SrRh2GaSn (P4/nmm) by DFT-r2SCAN -> E_above_hull 19 meV atom⁻¹, E_coh per atom 4.46 eV/atom, D(E_F) 0.45 per eV per atom, unrenormalized Sommerfeld coefficient γ_0 5.35 mJ/(mol K²), density ρ 7.76 g/cm3, SOC-corrected formation energy -0.704 eV/atom
Hf4Ta2Ga3C3 (C2/c) by DFT-r2SCAN -> E_above_hull 0.0 meV atom⁻¹, E_coh per atom 6.85 eV/atom, D(E_F) 0.29 per eV per atom, unrenormalized Sommerfeld coefficient γ_0 8.2 mJ/(mol K²), density ρ 11.88 g/cm3, SOC-corrected formation energy -0.796 eV/atom
Co2PdPt9 (P4/mmm) by DFT-r2SCAN -> E_above_hull 0.0 meV atom⁻¹, E_coh per atom 5.50 eV/atom, D(E_F) 0.85 per eV per atom, unrenormalized Sommerfeld coefficient γ_0 24.1 mJ/(mol K²), density ρ 18.63 g/cm3, SOC-corrected formation energy -0.101 eV/atom
La6Ag3Ga (P2_1/m) by DFT-r2SCAN -> E_above_hull 34 meV atom⁻¹, E_coh per atom 3.78 eV/atom, D(E_F) 0.83 per eV per atom, unrenormalized Sommerfeld coefficient γ_0 19.6 mJ/(mol K²), density ρ 6.91 g/cm3
Mg8PdBi2 (C2/m) by DFT-r2SCAN -> E_above_hull 100 meV atom⁻¹, E_coh per atom 2.24 eV/atom, D(E_F) 0.26 per eV per atom, unrenormalized Sommerfeld coefficient γ_0 6.8 mJ/(mol K²), density ρ 4.44 g/cm3, SOC-corrected formation energy -0.194 eV/atom
HfTi5In6 (Immm) by DFT-r2SCAN -> E_above_hull 1 meV atom⁻¹, E_coh per atom 3.94 eV/atom, D(E_F) 0.43 per eV per atom, unrenormalized Sommerfeld coefficient γ_0 12.1 mJ/(mol K²), density ρ 7.80 g/cm3, SOC-corrected formation energy -0.266 eV/atom
SrPd2As2 (P4/nmm) by DFT-r2SCAN -> E_above_hull 8 meV atom⁻¹, E_coh per atom 3.98 eV/atom, D(E_F) 0.48 per eV per atom, unrenormalized Sommerfeld coefficient γ_0 5.65 mJ/(mol K²), density ρ 7.48 g/cm3 [experiment: SrPd2As2 (I4/mmm): Sommerfeld coefficient 6.45 mJ/(mol K²) (at low temperatures, from the normal-state heat capacity, on a single crystal)]
Sc8C3ON3 (R-3m) by DFT-r2SCAN -> E_above_hull 105 meV atom⁻¹, E_coh per atom 6.37 eV/atom, D(E_F) 0.45 per eV per atom, unrenormalized Sommerfeld coefficient γ_0 15.9 mJ/(mol K²), density ρ 3.95 g/cm3
ScPd2Si2 (I4/mmm) by DFT-r2SCAN -> E_above_hull 0.0 meV atom⁻¹, E_coh per atom 5.16 eV/atom, D(E_F) 0.51 per eV per atom, unrenormalized Sommerfeld coefficient γ_0 6.00 mJ/(mol K²), density ρ 6.52 g/cm3
Co4Ni4Ir (I4/mmm) by DFT-r2SCAN -> E_above_hull 26 meV atom⁻¹, E_coh per atom 4.96 eV/atom, D(E_F) 1.01 per eV per atom, unrenormalized Sommerfeld coefficient γ_0 21.42 mJ/(mol K²), density ρ 11.01 g/cm3, SOC-corrected formation energy 0.002 eV/atom
HfTiSb (P4/nmm) by DFT-r2SCAN -> E_above_hull 0.0 meV atom⁻¹, E_coh per atom 5.12 eV/atom, D(E_F) 0.60 per eV per atom, unrenormalized Sommerfeld coefficient γ_0 4.29 mJ/(mol K²), density ρ 9.59 g/cm3, SOC-corrected formation energy -0.587 eV/atom
Li4AgNp3Se8 (R-3m) by DFT-r2SCAN -> E_above_hull 24 meV atom⁻¹, E_coh per atom 4.12 eV/atom, D(E_F) 0.23 per eV per atom, unrenormalized Sommerfeld coefficient γ_0 8.6 mJ/(mol K²), density ρ 6.56 g/cm3, SOC-corrected formation energy -1.441 eV/atom